DFT results

formula & symmetry & case & functional & result & experiment \\
\hline
ZnCa$_2$PN & P2$_1$/m & - & DFT-r2SCAN & highest phonon frequency 675 cm-1; highest longitudinal phonon frequency at gamma 675 cm-1; mean phonon frequency 243 cm-1; Debye temperature of the mean phonon frequency 467 K; widest phonon gap 169 cm-1; zero point energy 45.3 meV/atom & - \\
L10 AuCu & P4/mmm & -2.4% uniaxial strain along [001], other dimensions held & WC & computed band gap 0.00 eV & - \\
Ca$_5$SrP$_3$At$_3$ & Cm & at 4.5 gigapascals & DFT-r2SCAN & lattice constant a 7.351 Å; lattice constant b 12.73 Å; lattice constant c 7.734 Å; density 4.890 g/cm³; mean distance to the nearest neighbour 2.920 Å; shortest distance from P to its first shell of neighbours 2.774 Å & - \\
CuPbAsO$_4$ & P$\bar{1}$ & temperature: 300 K & DFT-r2SCAN & frequency below which heat is carried in 100 nm grains (50%) 37 cm-1; frequency below which heat is carried in 100 nm grains (90%) 217 cm-1 & - \\
ZnSeO$_3$ & Pnma & F substituting for O, 8d: 0.19, 0.08, 0.37 & DFT-HSE06 & transition level above valence band (+1/0) 2.63 eV; transition level below conduction band (+1/0) 2.55 eV; transition level above valence band (0/-1) 3.36 eV; transition level below conduction band (0/-1) 1.81 eV & - \\
Ti$_2$C & - & (100) slab, with a thickness of about 10 Å & DFT-PBEsol & lattice constant a 3.086 Å; lattice constant b 5.041 Å; mean distance to the nearest neighbour 2.078 Å; height between the outermost atoms 8.877 Å & - \\
monoclinic HfO$_2$ & - & (010) biaxial strain, ε = -2% & DD-PBE0 & computed smallest direct gap 6.193 eV & unstrained HfO2 (monoclinic, P21/c): smallest direct gap = 5.61 eV (powder, 300 K, diffuse reflectance) \\
AuNiO$_2$ & P6$_3$/mmc & - & r2SCAN+U & energy of formation -0.76 eV per atom & - \\
GaRhTi & P$\bar{6}$2m & - & DFT-r2SCAN & unscreened plasma energy of free electrons 1.72 eV; lowest plasmon 14.26 eV; sunlight absorbed by an opaque piece 44 %; daylight through a 10 nm film 14 %; width of hyperbolic range 0.00 eV; mean interband ε2 from 800 to 2500 nm 31 & - \\
URbSe$_2$F & P2$_1$/m & - & r2SCAN+rVV10 & electrons per atom (filled shells, Se 4p) 4.6; band centre from the valence band top (filled shells, Se 4p) -2.37 eV; electrons per atom (filled shells, F 2p) 5.4; band centre from the valence band top (filled shells, F 2p) -6.18 eV & - \\
Ir$_2$NbTa & P4/mmm & - & DFT-r2SCAN & permittivity at 633 nm (ε1) 14; permittivity at 633 nm (ε2) 18 & - \\
Co$_3$Ta & P6$_3$/mmc & double counting: fixed, bands: r2scan, kelvin: 600 & r2SCAN+DMFT at 600 K with a fixed double counting & magnetic ions' share of the states at the poorer edge of the gap by DMFT, taken as 0 if there is no gap or a wide band sets it 0.00 % & - \\